Ti10RhSb5 (space group I422)
functional: r²SCAN
remark: metallic, and in good metals electrons carry most of the heat
B/G: 2.10
longitudinal sound velocity: 5.63 km s⁻¹
transverse sound velocity: 3.04 km s⁻¹
mean sound speed: 3.39 km s⁻¹
Debye temperature: 385 K
minimum phonon thermal conductivity: 0.95 W/mK

Ca2Pd2Al (space group Immm)
functional: r²SCAN
elastic tensor component C11: 128 GPa
elastic tensor component C12: 55.1 GPa
elastic tensor component C13: 48.8 GPa
elastic tensor component C22: 128 GPa
elastic tensor component C23: 29.3 GPa
elastic tensor component C33: 91.6 GPa

Sc4Ga3 (space group R-3)
functional: r²SCAN
bulk modulus K: 80 GPa

NiCu (space group P-6m2), on the lattice of PdCu
functional: LDA
magnetic moment: 0.1 μ_B/atom

1L-CaFI/1L-BiITe
functional: r²SCAN+rVV10 with HSE06 band edges
CBO (CaFI relative to BiITe): 2.80 eV

ScAuTe2 (space group R-3m), on the lattice of ScInTe2
functional: SG4
mean density of states in a window of roughly ±0.2 eV centred on EF: 0.402 states/eV per atom
⟨vF⟩: 3.873 10⁵ m/s

BaSi(PO4)2 (space group C2/m), Ba-site vacancy
functional: r²SCAN with HSE06 band edges
PL FWHM (300 K, electron capture, initial charge -1): 0.85 eV

Cd4As2Br3 (space group Pa-3)
functional: GGA-PBEsol
atomic volume: 28 Å³/atom
measured: volume = 27.95 Å³/atom (150 K, diffraction)

Sr2MgNi2 (space group Immm)
functional: r²SCAN
450 nm reflectance: 55 %
550 nm reflectance: 57 %
633 nm reflectance: 55 %
650 nm reflectance: 55 %

RbMgAsCl6 (space group P312)
functional: r²SCAN+rVV10
EFG Vzz (Rb): -3.17 ×10²¹ V/m²
asymmetry parameter of the electric field gradient at Rb: 0.00
Rb quadrupolar coupling magnitude: 10.2 MHz
highest Rb NQR frequency: 5.12 MHz
EFG Vzz (Mg): 0.041 ×10²¹ V/m²
asymmetry parameter of the electric field gradient at Mg: 0.00

D022 TaAl3
functional: r²SCAN
sum of the elastic compliance constants s11 and s12 at 0 K: 2.91 1/TPa
elastic compliance S13 at 0 K: -0.58 1/TPa
elastic compliance S33 at 0 K: 3.60 1/TPa

Zr3Pd12In (space group P4/mmm)
functional: r²SCAN
avg. Bader charge (Zr): 1.81 e
avg. Bader charge (Pd): -0.52 e
avg. Bader charge (In): 0.81 e

Co2Cu2In2BiSb (space group P1), P1 chemical order, 50% hetero-pairs
functional: HSE
theoretical Eg: 0.0 eV

Na3WF7 (space group Cm)
functional: r²SCAN+U
remark: has imaginary modes; without LO-TO splitting
ω_max(Γ): 574 cm-1

YSnOSe2 (space group P4/nmm)
functional: r²SCAN+rVV10
bare intraband plasma frequency ħω_p: 4.17 eV
unscreened plasma energy (minimum over polarisation directions): 0.21 eV
lowest plasmon energy: 1.70 eV
interband transition threshold: 1.49 eV
photon-energy span of the clear window above the plasmon: 0.00 eV
fraction of incident sunlight absorbed by an opaque specimen: 60 %

LaFeF6 (space group R-3)
functional: a learned potential, harmonic, on a structure that the potential relaxed and DFT didn't
lowest zone-center optical phonon frequency (MLIP, imaginary shown as negative): 110 cm-1
highest Γ-point phonon frequency without LO-TO splitting (machine-learning potential): 581 cm-1
lowest cell-doubling zone-boundary phonon frequency (MLIP, imaginary modes shown as negative): 73 cm-1
most negative phonon frequency (MLIP, 0 if no imaginary modes): 0 cm-1
upper limit of the phonon spectrum predicted by an ML potential: 610 cm-1
average phonon frequency from a machine-learning interatomic potential: 280 cm-1

Ca3Al2TiO8 (space group P21), (001) face, outermost layer 2 O, subsurface Ti and, on the other side, outermost layer Ca2O2, subsurface 2 O
functional: r²SCAN
averaged surface energy E_surf: 1.37 J m⁻²
energy of occupied surface states above the valence band maximum: 0.68 eV
mean surface stress (fxx + fyy)/2 (tension positive): 1.7 N/m

Mn3FeIr12 (space group P4/mmm)
functional: r²SCAN
partial DOS of Mn 3d states at EF per eV and Mn atom: 0.55
partial DOS of Fe 3d states at EF per eV and Fe atom: 0.43
partial DOS of Ir 5d states at EF per eV and Ir atom: 0.92

Sr2Pt4Zn3In (space group P-4m2), neutral antisite Sr on the Pt sublattice (site 1 of 3), simulation box of 30 atoms
functional: OFR2
mean density of states in a window of roughly ±0.4 eV centred on EF: 0.413 states/eV per atom

LiBaP (space group P63/mmc), hole transport
functional: HSE06 with spin–orbit coupling
peak τ-scaled power factor σS²/τ at 300 K: 6.5 ×10¹⁰ W/(m K² s)
peak τ-scaled power factor σS²/τ at 600 K: 21 ×10¹⁰ W/(m K² s)
peak τ-scaled power factor σS²/τ at 900 K: 43 ×10¹⁰ W/(m K² s)

Ti4SiC2 (space group Cmcm)
functional: PET-OMAD-S (machine-learned potential)
bulk modulus K: 175 GPa

GeO2 (10-10) [P3121]/PbZrO3 (011) [Pbam]
functional: r²SCAN+rVV10 with HSE06 band edges
VBO (GeO2 relative to PbZrO3): -1.84 eV
CBO (GeO2 relative to PbZrO3): 0.06 eV

NbP (001) [I41md]/Si (100) [Fd-3m] interface, coincidence cell 3
functional: r²SCAN+rVV10
d_min (film–substrate): 2.42 Å

SrCaMgP2 (space group Cmc21), at T = 300 K
functional: r²SCAN+rVV10
κL: 3.5 W/mK
κL (isotopically pure): 3.5 W/mK
lattice thermal conductivity of a polycrystal with 100 nm grains: 2.4 W/mK
lattice thermal diffusivity αL: 2.3 mm²/s
CV/V: 1.54 MJ/(m³ K)
mode-heat-capacity-weighted average anharmonic linewidth as a percentage of frequency: 1.6